Computed values

| formula | space group | case | lab value | theory | remark | result |
|---|---|---|---|---|---|---|
| Na2LiZnBr5 | Cmc21 | - | - | r2SCAN+rVV10 | - | nearest neighbours (Zn–Br) 2.35 Å; nearest neighbours (Li–Br) 2.55 Å; nearest neighbours (Na–Br) 2.93 Å |
| CsLiSO4 | P21/c | - | - | HSE06 hybrid DFT | - | calculated band gap 7.25 eV |
| BaScSiF | P4/nmm | biaxial ε∥ = +1.5%, (100) plane | - | DFT (PBEsol) | - | lowest optical phonon at the zone centre (negative if imaginary) 58.24 cm⁻¹ |
| NdCdIn2 | P4/mmm | - | - | r2SCAN meta-GGA | 4f moments left out | net moment 0.00 μB/atom |
| Cu8Zn2Ga | C2/m | - | - | r2SCAN meta-GGA | - | field gradient Vzz (Zn) -0.70 ×10²¹ V/m²; field gradient's asymmetry (Zn) 0.26; quadrupole coupling size (Zn) 2.06 MHz; highest NQR line (Zn) 0.610 MHz; field gradient Vzz (Ga) 0.73 ×10²¹ V/m²; field gradient's asymmetry (Ga) 0.55 |
| Sb2Si3O9 | P63/m | 121Sb Mössbauer spectrum | - | r2SCAN+rVV10 | - | isomer shift against InSb (Sb) -5.20 mm/s; quadrupole coupling (Sb) 18.07 mm/s; field gradient Vzz (Sb) -41.2 ×10²¹ V/m²; field gradient's asymmetry (Sb) 0.00 |
| ZrTiI4 | Cm | sheet, 2 layers | - | MACE-MPA-0+D3(BJ) (machine-learned potential) | - | cleavage energy 0.33 J/m2 |
| PaTaO5 | C2/c | - | - | r2SCAN meta-GGA | - | electron density of states mass 3.6 m_e; effective density of conduction states at 300 K 1.7e+20 per cm³; distance to the next conduction band 0.26 eV; hole mass 1.6 m_e; hole density of states mass 6.1 m_e; effective density of valence states at 300 K 3.8e+20 per cm³ |
| LaMgPd4Zn2 | R-3m | - | - | r2SCAN meta-GGA | - | field gradient Vzz (La) -14.8 ×10²¹ V/m²; field gradient's asymmetry (La) 0.00; quadrupole coupling size (La) 73.9 MHz; highest NQR line (La) 15.8 MHz; field gradient Vzz (Mg) -0.11 ×10²¹ V/m²; field gradient's asymmetry (Mg) 0.00 |
| CoAsO4 | C2/m | biaxial ε∥ = -1.2%, (100) plane | - | HISS | - | calculated band gap 5.51 eV |
| K2Fe(SO4)2·2H2O | P-1 | - | - | r2SCAN+U | without LO-TO splitting | top optical phonon 3609 cm-1 |
| Co2NiGe | I4/mmm | - | - | r2SCAN meta-GGA | - | site moments (Co) 1.67 μB; site moments (Ni) 0.52 μB; site moments (Ge) -0.05 μB |
| BiNbO4 | C2/c | +1% biaxial strain in the (001) plane | - | HSE06+BSE | - | binding energy of the lowest direct exciton 0.346 eV; energy of the lowest bright exciton 3.603 eV; refractive index at 589 nm with excitons 2.602 |
| As2Se2S | R-3m | - | - | r2SCAN+rVV10 | without LO-TO splitting | top optical phonon 267 cm-1 |
| Ag2CdGeS4 | Pna21 | electron carriers | - | HSE06 + spin-orbit coupling | - | Seebeck coefficient at 300 K (doping 1e+18 per cm³) -283 μV/K; Seebeck coefficient at 300 K (doping 1e+19 per cm³) -114 μV/K; Seebeck coefficient at 300 K (doping 1e+20 per cm³) -31 μV/K |
| RaF2 | Fm-3m | - | - | r2SCAN meta-GGA | - | vibrational free energy (50 K) 30 meV/atom; vibrational free energy (100 K) 25 meV/atom; vibrational free energy (200 K) 5 meV/atom; vibrational free energy (298 K) -26 meV/atom; vibrational free energy (600 K) -165 meV/atom; vibrational free energy (1000 K) -408 meV/atom |
| BaMgPF | P4/nmm | - | - | HSE06 hybrid DFT | - | calculated widest gap near the Fermi level 2.457 eV; calculated gap between filled and empty levels 2.457 eV |
| K3ReF8 | P63mc | - | - | r2SCAN meta-GGA | - | Neel temperature 1.1 K; mean field temperature 1.6 K; Curie Weiss temperature -2.1 K; magnon bandwidth 0.47 meV; fastest magnon speed 0.24 km/s; slowest magnon speed 0.18 km/s |
| Cs3Au2I | Immm | - | - | r2SCAN+SOC | - | volume 51.9 Å³/atom |
| (1 1 0) CsCl-type LaIn surface | - | outermost layer LaIn, subsurface LaIn | - | r2SCAN meta-GGA | - | surface energy 0.83 J/m2 |
| BiScS2 | C2/c | - | - | r2SCAN+rVV10 | - | density 5.41 g/cm³; energy above competing phases 41 meV/atom; cohesive energy 4.65 eV/atom; states at Fermi level 0.13 per eV per atom |
| BaMgAg4 | Cmmm | - | - | r2SCAN meta-GGA | - | net moment 0.00 μB/atom |
| SnWO4 | Pnma | - | SnWO4 (Pnna): volume 13.65 Å³/atom (diffraction) | r2SCAN meta-GGA | - | volume 19.5 Å³/atom |
| RhCo3 | Pm-3m | (311) surface, 5.4 Å film | - | DFT (PBEsol) | - | work function 4.61 eV |
| Ba(AsF6)F | P-1 | electron carriers | - | HSE06 + spin-orbit coupling | - | Seebeck coefficient at 900 K (doping 1e+18 per cm³) -624 μV/K; Seebeck coefficient at 900 K (doping 1e+19 per cm³) -427 μV/K; Seebeck coefficient at 900 K (doping 1e+20 per cm³) -234 μV/K; Seebeck coefficient at 900 K (doping 1e+21 per cm³) -74 μV/K |
| ordered Cd0.5Zn0.5S | Pna21 | S antisite on the Zn site, growth conditions giving the lowest defect formation energy | - | r2SCAN with HSE06 band edges | - | formation energy with Fermi level in mid gap 2.16 eV |
| TaPt6Ag | P4/mmm | - | - | r2SCAN meta-GGA | - | bulk modulus 244 GPa |
| ZnTi3N2 | P63/mmc | - | - | r2SCAN meta-GGA | - | wavelength (dip in reflectance) 630 nm; reflectance (dip in reflectance) 53 % |
| LiCrMo2O8 | P-1 | - | - | r2SCAN+U | - | bulk modulus 62 GPa |
| FePd8Pt2 | C2/m | - | - | r2SCAN meta-GGA | - | energy of formation -0.09 eV/atom |
| Ti11Mn8SnH8 | C2/m | double counting: fixed, bands: r2scan, kelvin: 600 | - | r2SCAN+DMFT at 600 K with a fixed double counting | - | magnetic ions' share of the states at the poorer edge of the gap by DMFT, taken as 0 if there is no gap or a wide band sets it 0.00 % |
| MnAlF5 | Cmcm | - | MnAlF5 (phase not stated): Curie-Weiss temperature -6 K (magnetic susceptibility) | r2SCAN+U | - | mean field temperature 5.7 K; Curie Weiss temperature -5.9 K |